According to r2SCAN+rVV10, Ga2(SO4)(TeO3)(OH)2 (space group P21/m) (remark: has imaginary modes; without LO-TO splitting) has a maximum zone-center phonon frequency (no LO-TO splitting) of 3689 cm-1. According to PBEsol, Zr3MoCN3 (space group Amm2) (remark: without LO-TO splitting) has a maximum zone-center phonon frequency (no LO-TO splitting) of 659 cm-1. At the MACE-MPA-0 (machine-learned potential) level, CoCuBi3 (space group P63mc) (remark: without LO-TO splitting) shows a maximum zone-center phonon frequency (no LO-TO splitting) of 138 cm-1. At the PBEsol level, MnGeN2 (manganese germanium nitride) (space group P63/mmc) (remark: without LO-TO splitting) shows a maximum zone-center phonon frequency (no LO-TO splitting) of 692 cm-1. According to PBEsol, BaCa2PAs (space group P4mm) (remark: without LO-TO splitting) has a maximum zone-center phonon frequency (no LO-TO splitting) of 322 cm-1. According to HSE06, Zr2TiCu (space group P4/mmm) (remark: without LO-TO splitting) has a maximum zone-center phonon frequency (no LO-TO splitting) of 244 cm-1. At the PBEsol level, BeTe (beryllium telluride) (space group P42/mnm) (-1% strain applied along the [110] axis) (remark: without LO-TO splitting) shows a maximum zone-center phonon frequency (no LO-TO splitting) of 511 cm-1. When BeTe (F-43m) is measured, the highest zone-centre phonon is 461 cm⁻¹ (film, Raman scattering). At the SevenNet-l3i5 (machine-learned potential) level, Cu2NF (space group I41/amd) (remark: without LO-TO splitting) shows a maximum zone-center phonon frequency (no LO-TO splitting) of 403 cm-1. According to PBEsol, Ta2Sn (space group I4/mmm) (remark: without LO-TO splitting) has a maximum zone-center phonon frequency (no LO-TO splitting) of 197 cm-1. According to HSE06, W2RuPt (space group P4/mmm) (remark: without LO-TO splitting) has a maximum zone-center phonon frequency (no LO-TO splitting) of 225 cm-1. According to PBEsol, Ti3ReNi2 (space group P4/mmm) (remark: without LO-TO splitting) has a maximum zone-center phonon frequency (no LO-TO splitting) of 306 cm-1. At the PBE+D3 level, spinel mercury thiochromite (remark: D3 may have made this false; without LO-TO splitting) shows a maximum zone-center phonon frequency (no LO-TO splitting) of 380 cm-1. According to PET-MAD-S 1.6+D3(BJ) (machine-learned potential), CO2 (carbon dioxide) (space group P42/mnm) (1 GPa) (remark: without LO-TO splitting) has a maximum zone-center phonon frequency (no LO-TO splitting) of 2285 cm-1. In experiments on CO2 (alpha-CO2 (cubic), Pa-3), the highest zone-centre phonon is 2344 cm⁻¹ (film, 65 K, infrared transmission spectroscopy). At the PBEsol level, HfAg2 (space group P4/nmm) (2.5 GPa) (remark: without LO-TO splitting) shows a maximum zone-center phonon frequency (no LO-TO splitting) of 176 cm-1. According to vdW-DF-cx, Ta3Rh (space group Fm-3m) (remark: without LO-TO splitting) has a maximum zone-center phonon frequency (no LO-TO splitting) of 190 cm-1. At the SevenNet-l3i5+D3(BJ) (machine-learned potential) level, SiCl2F3I (space group Cmce) (remark: doubtful: it relaxed to a cell whose proportions differ from the given one's by over 8%; without LO-TO splitting) shows a maximum zone-center phonon frequency (no LO-TO splitting) of 975 cm-1. At the HSE06 level, Pb2Cd2S3Se (space group R-3m) (remark: without LO-TO splitting) shows a maximum zone-center phonon frequency (no LO-TO splitting) of 250 cm-1. At the HSEsol level, B1 lithium hydride (remark: without LO-TO splitting) shows a maximum zone-center phonon frequency (no LO-TO splitting) of 628 cm-1. In the lab, it shows a highest zone-centre phonon of 592.4 cm⁻¹. According to PBEsol, MgCd3Hg2Te6 (space group P3m1) (remark: without LO-TO splitting) has a maximum zone-center phonon frequency (no LO-TO splitting) of 258 cm-1. According to PBEsol, SrO2 (strontium dioxide) (space group Cmcm) (lattice fixed to that of CaO2) (remark: without LO-TO splitting) has a maximum zone-center phonon frequency (no LO-TO splitting) of 934 cm-1. Experimentally, unstrained SrO2 (I4/mmm) has a highest zone-centre phonon of 865 cm⁻¹ (powder, Raman). According to PET-MAD-S 1.6 (machine-learned potential), LaPtAuCd2 (space group P4/nmm) (remark: without LO-TO splitting) has a maximum zone-center phonon frequency (no LO-TO splitting) of 181 cm-1. At the r²SCAN level, RbLuO2 (space group P63/mmc) (remark: without LO-TO splitting) shows a maximum zone-center phonon frequency (no LO-TO splitting) of 501 cm-1. According to PET-OMat-S (machine-learned potential), MgBeSn2P2As2 (space group P1) (ε_biax = +3% in the (001) plane, all other strains zero) (remark: without LO-TO splitting) has a maximum zone-center phonon frequency (no LO-TO splitting) of 467 cm-1. At the PBEsol level, BaCdAu2Ga (space group I-4m2) (remark: without LO-TO splitting) shows a maximum zone-center phonon frequency (no LO-TO splitting) of 144 cm-1. At the r²SCAN level, Bi2O2(SO3) (space group P1) (remark: without LO-TO splitting) shows a maximum zone-center phonon frequency (no LO-TO splitting) of 1013 cm-1. At the CHGNet 0.3.0 (machine-learned potential) level, Ca2Co3Au (space group R-3m) (-1% isotropic strain within the (10-10) plane) (remark: without LO-TO splitting) shows a maximum zone-center phonon frequency (no LO-TO splitting) of 210 cm-1. At the r²SCAN level, Ca6AlN5 (space group P63/mcm) (remark: without LO-TO splitting) shows a maximum zone-center phonon frequency (no LO-TO splitting) of 789 cm-1. At the PBEsol level, Pd5In2Cu (space group I4/mmm) (remark: without LO-TO splitting) shows a maximum zone-center phonon frequency (no LO-TO splitting) of 222 cm-1. At the PET-MAD-S 1.6 (machine-learned potential) level, Ag2ZnGa2S5 (space group Cm) (remark: without LO-TO splitting) shows a maximum zone-center phonon frequency (no LO-TO splitting) of 374 cm-1. At the r2SCAN+rVV10 level, La2Se3 (dilanthanum triselenide) (space group P21/m) (remark: without LO-TO splitting) shows a maximum zone-center phonon frequency (no LO-TO splitting) of 204 cm-1. According to r²SCAN, KH3PO3F (space group P21/c) (remark: without LO-TO splitting) has a maximum zone-center phonon frequency (no LO-TO splitting) of 2816 cm-1. At the MACE-MPA-0 (machine-learned potential) level, SrGeSb2O8 (space group C2/m) (remark: without LO-TO splitting) shows a maximum zone-center phonon frequency (no LO-TO splitting) of 776 cm-1.